Pd2Zr3Ti in P4mm, #99 by TM => mean atomic volume 19 Å^3/atom
Cu4Ru in R-3m, #166 by HSE06 => calculated energy band gap 0.0 eV
amorphous LaScO3 by r²SCAN+rVV10 (remark: a learned potential made the glass; this method failed its lab check; its conductivities tend to be low) => kAF (T = 100 K) 0.428 W m⁻¹ K⁻¹, kAF (T = 150 K) 0.598 W m⁻¹ K⁻¹, kAF (T = 200 K) 0.714 W m⁻¹ K⁻¹, kAF (T = 250 K) 0.792 W m⁻¹ K⁻¹, kAF (T = 400 K) 0.904 W m⁻¹ K⁻¹, kAF (T = 500 K) 0.936 W m⁻¹ K⁻¹
CaAgIn in Pnma by r2SCAN => reflectivity for light of wavelength 450 nm 64 %, reflectivity for light of wavelength 550 nm 66 %, reflectivity for light of wavelength 633 nm 64 %, reflectivity for light of wavelength 650 nm 63 %
Sn2PbSrK2O7 in P3, #143 by r2SCAN => median energy of optical excitations 7.614 eV
RhTi3 in Fm-3m, #225 by PBEsol (remark: not the ground state) => lowest zone-center optical phonon frequency (negative if imaginary) 188.6 cm^-1
CuCaP2O7 in P-1, #2 by r²SCAN+U => maximum local spin magnetic moment μ_spin within a sphere 0.77 μB
RbAuF4 in I4/mcm by HSE06 => calculated energy band gap 4.7 eV
VBiCa2O6 in Cmc21, #36, F_O, 8b site (0.15, 0.5, 0.75), under growth conditions most favorable to the defect by r²SCAN with HSE06 band edges (remark: further charges may be stable) => formation energy with the Fermi level at midgap 0.54 eV
TiV3O in P4/mmm, spin-orbit: if heavy by linear response in r²SCAN => r2SCAN e-ph coupling parameter λ (incl. SOC correction, if any) 0.48
ZrO2, (001) slab, around 8 angstroms thick, outermost oxygen swapped out for selenium by PBEsol => average nearest-neighbor distance 2.172 Å, height difference Δz between the highest and lowest atoms 8.554 Å, shortest interatomic distance between a substituted site and the remainder of the film 2.554 Å
Fr2HgTe2 in C2/m by r²SCAN+rVV10 => formation energy -0.9 eV per atom
ScYO3 in Imma, #74 by r2SCAN => mean atomic volume 13 Å^3/atom
Zr2CO in R-3m, #166 by r2SCAN => electronic DOS at the Fermi energy 0.26 per eV per atom
C10H18CuN6S2 in P-1, #2 by r²SCAN+rVV10 => effective mass of electrons at an angle of 9° to the crystallographic b axis 11 m_e
FePd4Au3 in P4/mmm by r2SCAN => bulk elastic modulus 171 GPa
Zn5Cd3S6Te2 in P3m1, #156 by Stillinger-Weber (force field) => elastic stiffness constant C44 30.06 GPa, Voigt-Reuss-Hill Poisson ratio ν_VRH 0.310, aggregate compressional wave velocity VP 5.309 km s⁻¹, transverse acoustic velocity vT in polycrystalline form 2.787 km s⁻¹, Debye temperature (elastic) 322.6 K
cubic BAs in F-43m, #216 by BLYP => elastic stiffness constant C33 250 GPa, elastic stiffness constant C44 136 GPa, elastic stiffness constant C66 136 GPa; vs lab value: C44 149 GPa (zinc blende, single crystal, 300 K, picosecond ultrasonics with literature bulk modulus)
NaLaSrSTe2 in Cmcm, #63 by HSE06 => calculated energy band gap 1.8 eV
LiNaC12 in Immm, #71 by PBEsol with the coupling to phonons => Sommerfeld constant γ 8.64 mJ/(mol K²)
K2FePt2O6 in C2/m by HSE06 => calculated minimum direct band gap 1.73 eV, calculated Eg^SOC 1.77 eV
Al4Sc3Y in Pmma, #51 by r2SCAN => elastic constant C11 161 GPa, elastic constant C12 44.3 GPa, elastic constant C13 29.3 GPa, elastic constant C22 114 GPa, elastic constant C23 67.9 GPa, elastic constant C33 129 GPa
CuAg3Co3Rh in P-4m2, #115, -2.25% (110) biaxial strain by PBEsol+DMFT => maximum dynamically screened moment of a d shell in the paramagnetic state 1.663 μB, maximum equal-time d-shell moment 1.874 μB
BiBa2H in P4/nmm, #129 by r2SCAN => mean atomic volume 33 Å^3/atom
Au2SrTe2 in P-3m1, #164 by r²SCAN+rVV10 => principal component of the electric field gradient at the strontium site 0.39 ×10²¹ V/m², EFG asymmetry (Sr) 0.00, unsigned quadrupole coupling constant (QCC) of Sr 2.85 MHz, maximum strontium nuclear quadrupole resonance (NQR) frequency 0.475 MHz, principal component of the electric field gradient at the tellurium site -39.2 ×10²¹ V/m², EFG asymmetry (Te) 0.00
Ba2CaO2I2 in I4/mmm by HSEsol => formation energy -2.5 eV per atom
Nb2YbRa3O9 in P-3m1, #164 by HSE06 => calculated energy band gap 0.7 eV
Sc2Fe2Ga in Immm by r2SCAN => plasma frequency 2.44 eV, root-mean-square Fermi velocity 2.38 ×10⁵ m/s, product of resistivity and mean free path 22.3 ×10⁻¹⁶ Ω m², plasma frequency along the direction where it is lowest 1.95 eV, maximum plasma frequency 3.08 eV, resistivity scaling figure of merit ρλ for the best axis 17.0 ×10⁻¹⁶ Ω m²
Cd2MgO3 in Cmc21, #36 by r2SCAN => splitting of the top two valence bands 0.00 eV
Cs2VOF5 in I4mm by r2SCAN => energy above hull (E_hull) 0.0 meV/atom, atomization energy per atom 4.55 eV per atom, theoretical density 3.91 g/cm3
Pt5TaTi4 in P4/mmm, #123 by r2SCAN => elastic constant C11 420 GPa, elastic constant C12 77.9 GPa, elastic constant C13 154 GPa, elastic constant C33 381 GPa, elastic constant C44 120 GPa, elastic constant C66 49.2 GPa
Cu2K4SbAs in Amm2, #38, at a temperature of 300 K by r²SCAN+rVV10 => percentage ratio of third-order to harmonic forces under classical thermal sampling 26, 100 × τ_4ph⁻¹/τ_total⁻¹ for heat-carrying modes 9, coherence contribution to lattice thermal conductivity in percent 12